Formula; Symmetry; Theory; Remark; Result; expt.
antifluorite Ir₂P; -; PBE; -; E_f -0.40 eV atom⁻¹; -
HfAlCN; P3m1; PBE; -; calculated Eg^dir 0.240 eV; -
YSnSbO₆; P321; HSE06; -; calculated bandgap 4.41 eV; -
In₂AlN₃; Imm2; PBEsol; -; "density ρ 6.071 g cm⁻³; ⟨dNN⟩ 1.982 Å; unit-cell parameter a 3.359 Å; b 10.16 Å; c-axis lattice parameter 4.787 Å; average In-site bond length (4 nearest neighbors) 2.152 Å"; -
monoclinic LaNbO₄; -; PBEsol; -; Debye temperature (elastic) 420.9 K; -
Nd₃NbO₇; C222₁; r²SCAN; 4f moments left out; net spin moment 0.00 Bohr magnetons per atom; -
Ti2TaO; R-3m; r²SCAN; -; volume per atom 13.8 Å^3/atom; -
ScAuGe; F-43m; LDA; -; volume per atom 19.3 Å^3/atom; ScAuGe (P63mc): volume = 18.34 Å³/atom (diffraction)